monoclinic Ca₅As₄P₄ [C2/m], (010) surface, top layer Ca, then CaAs₂, from the bulk band edges; r2SCAN; surface ionization potential 3.8 eV
cubic BaZrO₃; HSE06 (remark: without LO-TO splitting); maximum zone-center phonon frequency (no LO-TO splitting) 496 cm⁻¹; vs measured: highest zone-centre phonon = 520 cm⁻¹ (cubic perovskite, ceramic, IR spectroscopy)
triclinic C₂₈H₃₀O₂S₂ [P1̄]; r2SCAN+rVV10; mean atomic volume 9 Å³/atom; vs measured: volume = 9.95 Å³/atom (293 K, diffraction)
tetragonal Y₅Ru₂Rh [I4/mcm]; r2SCAN; E_f -0.4 eV per atom
SrTm2O4 [Pnma]; r2SCAN shifted to the HSE06 gap; refractive index for 589 nm light polarised parallel to the a-axis 1.91; refractive index for 589 nm light polarised parallel to the b-axis 1.94; nc(589 nm) 1.93
SrCa3Lu8O16 [Pmn21]; r2SCAN+U ΔSCF, scaled to measurement; predicted lowest Ce³⁺ 4f → 5d excitation energy 2.93 eV
rhombohedral Y₂S₃ [R3̄c]; r2SCAN+rVV10; modulus of elasticity in shear 27.9 GPa; Young's modulus (Y) 74.7 GPa; transverse contraction ratio 0.34; crystal density 3.62 g/cc; bulk modulus (K) 77.3 GPa; AU 0.17; vs measured: Y2S3 (δ, P21/m): density = 3.87 g/cm³
δ1-LiZnPO₄, n-type conduction; HSE06 + spin-orbit coupling; S (900 K, doping 1e+18 cm⁻³) -556 μV K⁻¹; S (900 K, doping 1e+19 cm⁻³) -359 μV K⁻¹; S (900 K, doping 1e+20 cm⁻³) -174 μV K⁻¹
C18H14Cl4N2O6 [P-1]; r2SCAN+rVV10; rate of change of the band gap with pressure 0.6 meV/GPa; calculated slope of Eg versus the natural logarithm of volume -0.01 eV; calculated hydrostatic deformation potential of the lowest direct gap (dE/d ln V) 0.32 eV; bulk modulus (K) 14.6 GPa
Co6ZnGaPb4 [P6/mmm]; LDA; density of states within about 0.4 eV of the Fermi energy 1.233 states/eV per atom; spin polarisation of the electronic states near the Fermi level -45.74 %; largest single-site spin moment (m_max) 0.774 μ_B
orthorhombic InAlPSb [P222₁]; r2SCAN; cell parameter a 6.023 Å; length of lattice vector b 6.029 Å; lattice constant c 6.004 Å; crystal density 4.487 g/cc; average nearest-neighbor distance 2.529 Å
orthorhombic K₂LiCdCl₅ [Cmc2₁]; r2SCAN + spin-orbit coupling; spin splitting of the valence band 1 meV; magnitude of the conduction-band spin splitting 0.00 meV
AlGaN₂(0001) with a Sc₃Si₅ overlayer; r2SCAN with HSE06 band edges (remark: this method failed its lab check); Schottky barrier Φn 1.92 eV; Schottky barrier Φp 2.27 eV
tetragonal Mn₅Co₄Ru [P4/mmm]; r2SCAN; intensity reflection coefficient at 450 nm 55 %; intensity reflection coefficient at 550 nm 50 %; intensity reflection coefficient at 633 nm 46 %; intensity reflection coefficient at 650 nm 46 %
LaNi2As2 [Imm2], (100) surface, no spin; r2SCAN; surface formation energy 0.9 J/m2
monoclinic Bi₆MgO₈(SO₄)₂ [C2], V_Bi, 4c site (0.16, 0.58, 0.99); HSE06; (+2/0) transition level above the valence band 1.08 eV; (+2/0) transition level below the conduction band 3.23 eV